Ta2Nb2SiP7 (P1) by PET-OMat-S (machine-learned potential) -> formation enthalpy -0.6 eV per atom
tetragonal PdIn4 (P4/nbm) by MACE-MPA-0 (machine-learned potential) -> C11 62.84 GPa, C12 37.33 GPa, C13 34.32 GPa, C33 48.86 GPa, C44 0.29 GPa
InV3O8 (P1) by r2SCAN+U -> V/N 12 Å3/atom
trigonal MgZnO2 (P3m1), uniaxial [11-20] strain of +3% by GW (G0W0@PBE) -> computed direct gap Eg,dir 3.428 eV; vs experiment: MgZnO2 (alloy, P63mc): band gap 4.5 eV (film)
monoclinic Sr8RhAu2 (C2/m), copper at the gold position, sublattice concentration 1/6 by PBEsol -> density of states within about 0.4 eV of the Fermi energy 0.692 states/eV per atom
monoclinic K2Zn2Si8O19 (C2) by r2SCAN (remark: signs depend on the cell's orientation) -> piezoelectric stress coefficient e34 0.06 C m⁻², piezoelectric stress coefficient e36 0.04 C m⁻²
FeP2(001) [Pnnm]/AgCoO2(0001) [P6_3/mmc] interface by r2SCAN+rVV10 with HSE06 band edges -> valence band offset (FeP2 relative to AgCoO2) 0.45 eV, conduction band offset (FeP2 relative to AgCoO2) -0.73 eV
TiIrZnAl (F-43m), at 600 K by r2SCAN -> lattice thermal conductivity (kL) 3.6 W/(m·K), isotopically pure κph 3.6 W/(m·K), κph with boundary scattering for 100 nm grains 3.1 W/(m·K), lattice thermal diffusivity αL 1.3 mm²/s, isochoric volumetric heat capacity 2.83 MJ/(m³ K), heat-capacity-weighted anharmonic linewidth (% of frequency) 3.5
Hf3N4 (Fd-3m) by HSE06 -> electronic part of the relative permittivity (εel) 7.23, index of refraction (n) 2.69, birefringence 0.000, reflectance in the transparent region below the gap 0.210, electronic polarizability volume 14.9 Å³ per formula unit
cubic Li2IrIn (F-43m), mobile electrons by HSE06+SOC -> thermopower at 300 K for a doping level of 1e+18 cm⁻³ -4 uV/K, thermopower at 300 K for a doping level of 1e+19 cm⁻³ -4 uV/K, thermopower at 300 K for a doping level of 1e+20 cm⁻³ -4 uV/K, thermopower at 300 K for a doping level of 1e+21 cm⁻³ -3 uV/K
tetragonal Y5InTe4 (I4/m) by r2SCAN+rVV10 -> resistivity × MFP, worst axis 28.6 ×10⁻¹⁶ Ω m²
orthorhombic LiPbPaS4 (Imma) by r2SCAN+rVV10 -> energy separation between the two highest valence bands 0.02 eV
Al2O3 (Pna21) by r2SCAN shifted to the HSE06 gap -> refractive index in the long-wavelength limit 1.70, electronic part of the relative permittivity (εel) 2.88, index of refraction n for 589 nm light 1.71, birefringence Δn at long wavelengths 0.012, 589 nm birefringence 0.012, Abbe number (νd) 85; vs experiment: Al2O3 (phase not stated): refractive index 1.75 (293 K), electronic permittivity 3.1; Al2O3 (sapphire, R-3c): size of the birefringence 0.008 (single crystal, at 1053 nm)
orthorhombic PbZrO3, nitrogen at the oxygen position, 4f (0, 0.5, 0.27), growth limit minimizing the defect's ΔHf by r2SCAN with HSE06 band edges -> formation energy (charge +3, Fermi level at VBM) 0.44 eV, formation energy (charge +2, Fermi level at VBM) 1.32 eV, formation energy (charge 0, Fermi level at VBM) 3.76 eV, formation energy (charge -1, Fermi level at VBM) 4.71 eV
tetragonal BaAuAl2Sn (I4mm) by r2SCAN -> plasma frequency 3.97 eV, Fermi velocity vF (rms) 6.69 ×10⁵ m/s, product of resistivity and mean free path 22.8 ×10⁻¹⁶ Ω m², minimum unscreened plasma frequency 2.63 eV, Drude plasma energy (maximum over directions) 4.50 eV, electrical resistivity times electron mean free path (ρ·λ) for transport along the best axis 18.3 ×10⁻¹⁶ Ω m²
tetragonal AgBGeO4 (I-4) by LDA -> computed largest spacing between adjacent energy levels near the Fermi level 1.638 eV, computed energy of the lowest unoccupied state relative to the highest occupied state 1.638 eV
tetragonal PtPdAgGa (P4mm), same cell size and shape as PtPdAgAl by LDA -> density of states within about 0.2 eV of the Fermi energy 0.253 states/eV per atom, Fermi velocity averaged over the Fermi surface 9.517 10⁵ m/s
Mg8Ni2Pd (C2/m) by r2SCAN -> second-order elastic constant C46 10.4 GPa
monoclinic S (P2_1/c), uniaxial [001] strain of -3.6% by HSE06+D3 -> a 10.77 Å, b 7.481 Å, c-axis lattice parameter 15.68 Å, mass density 1.941 g/cc, average nearest-neighbor distance 2.034 Å, minimum first-shell distance around S 2.031 Å; vs experiment: unstrained S (octahedral (orthorhombic), Fddd): density 2.07 g/cm³ (273 K)
orthorhombic LiCuThSe3 (Cmcm) by r2SCAN -> computed direct gap Eg^dir 1.68 eV, computed Eg (with SOC) 1.67 eV
MgIn2O4 (Imma) by r2SCAN -> mass density 6.02 g/cc, ΔE vs. competing phases 33 meV/atom, cohesive energy 4.69 eV per atom
La2Ag3AuZn4 (P-4m2) by r2SCAN -> density of states at the Fermi level with spin-orbit coupling 0.76 per eV per atom
rhombohedral In2S (R-3m) by HSE06 -> V/N 26 Å3/atom
Ba5SiO4Br6 (C2/c), (110) surface by band alignment in G0W0 (on r2SCAN's bands) -> ionisation energy of the most stable surface (G₀W₀) 7.76 eV, E_vac − E_CBM (G0W0, most stable face) 0.75 eV
La3IrGa3Ge2 (P-62m) by r2SCAN -> EFG Vzz (La) -4.61 ×10²¹ V/m², magnitude of e²qQ/h at the La site 23.0 MHz, highest La NQR frequency 4.82 MHz, EFG Vzz (Ga) -10.0 ×10²¹ V/m², electric field gradient asymmetry η at the gallium nucleus 0.19
monoclinic MgAs2O6 (C2/c), start: r²SCAN by G0W0@r2SCAN -> lowest direct r2SCAN+G0W0 bandgap 6.63 eV, ΔEg (direct minus fundamental, G0W0 from r²SCAN) 0.00 eV
tetragonal CsMg4SbAs2 (P4/mmm) by PBEsol -> V/N 28 Å3/atom
monoclinic CdZn2O3 (Cc) by r2SCAN -> ε(0) 11
CaPu2I6 (C2/m) by r2SCAN+rVV10 -> EFG Vzz (Ca) 0.15 ×10²¹ V/m², electric field gradient asymmetry η at the calcium nucleus 0.71, magnitude of e²qQ/h at the Ca site 0.145 MHz, highest Ca NQR frequency 0.029 MHz
low quartz (SiO2), tin at the silicon position neighboring gallium at the silicon position by HSE06 (remark: some electrons of Ga_Si–Sn_Si(-2) may be the host's own) -> binding energy Eb for (Ga_Si–Sn_Si)^2- from Ga_Si^- + Sn_Si^- (positive = bound) -1.02 eV
C12H12CdCl2N4 (P-1) by r2SCAN+rVV10 -> ⟨V_Bader⟩(Cd) 17.5 Å3, ⟨V_Bader⟩(C) 9.5 Å3, ⟨V_Bader⟩(N) 13.0 Å3, ⟨V_Bader⟩(H) 5.7 Å3, ⟨V_Bader⟩(Cl) 33.5 Å3
CoNi3Cu2 (P3m1) by PBEsol -> C13 115.6 GPa, C33 385.4 GPa, C44 72.96 GPa, largest single-site spin moment (m_max) 1.698 μ_B, Poisson's ratio (Voigt–Reuss–Hill average) 0.310, polycrystalline longitudinal elastic wave velocity vl 5.956 km s⁻¹